Experimental results

| composition | unit cell volume [Å³], lab-measured |
|---|---|
| Yb6Fe23 (Th6Mn23 type, Fm-3m, Z = 4) | 1704 |
| C7H6NO2 (P-1, Z = 2, 150 K, diffraction) | 306.6 |
| N (hexagonal, P63/mmc, 4 atoms per cell) | 93.29 |
| EuInPd (Pnma, Z = 4, diffraction) | 284.6 |
| PtTi3 (A15, Pm-3n, 8 atoms per cell) | 126.8 |
| ThRhGe (TiNiSi-type orthorhombic, Pnma, 12 atoms per cell, 300 K, powder XRD) | 244.4 |
| EuO (rock salt, Fm-3m, 8 atoms per cell, 300 K) | 136.1 |
| ThO2 (face-centred cubic, Fm-3m, 12 atoms per cell) | 174.9 |
| HfSe2 (1T, P-3m1, Z = 1) | 74.38 |
| PrH2 (fluorite, Fm-3m, Z = 4, 298 K) | 167.8 |
| K2O (anti-fluorite, Fm-3m, Z = 4, 298 K) | 266.6 |
| SrV3O7 (Pmmn, 22 atoms per cell, 187 K, diffraction) | 294.9 |
| RbCeS2 (α-NaFeO2 type, R-3m, hexagonal axes, Z = 3, X-ray diffraction) | 356 |
| PuAsTe (ZrSiS type, P4/nmm, 6 atoms per cell) | 165 |
| Mg24Dy5 (β, cubic, I-43m, 58 atoms per cell, equilibrium precipitate in aged Mg-Dy alloy) | 1436 |
| CsBF4 (Pnma, 24 atoms per cell, diffraction) | 434.9 |
| TlZnP3O9 (Pbcm, 56 atoms per cell, diffraction) | 789.7 |
| AuCd (β1, B2, Pm-3m, Z = 1, phase above 60-80 °C) | 36.93 |
| H4C3N2O (P212121, 40 atoms per cell, 173 K, diffraction) | 393.8 |
| C30H30CoF6N6O2 (P-1, Z = 1, 293 K, diffraction) | 783.1 |
| BaBr2 (Pnma, 12 atoms per cell, diffraction) | 406.8 |
| NiIn2S4 (spinel, Fd-3m, Z = 8) | 1146 |
| H2C6BrF3 (Pc, Z = 2, 120 K, diffraction) | 314.8 |
| Te4P2O13 (P21/c, Z = 4, diffraction) | 1046 |
| TiO (NaCl type, Fm-3m, Z = 4, 298 K) | 73.03 |
| EuPtIn (Pnma, 12 atoms per cell, single crystal, single-crystal X-ray diffraction) | 281.8 |
| LiHS (Pmc21, 12 atoms per cell, diffraction) | 189.7 |
| Hg3Se2Br2 (C2/m, 56 atoms per cell, diffraction) | 1612 |
| YCoO3 (Pnma, 20 atoms per cell, 300 K, neutron powder diffraction) | 205.1 |
| Pb2CS2O6 (Pnma, Z = 4, diffraction) | 656.4 |
| K3InAs2 (Ibam, 24 atoms per cell, diffraction) | 800.6 |
| Gd2Co7 (α, Ce2Ni7 type, P63/mmc, 36 atoms per cell) | 528.3 |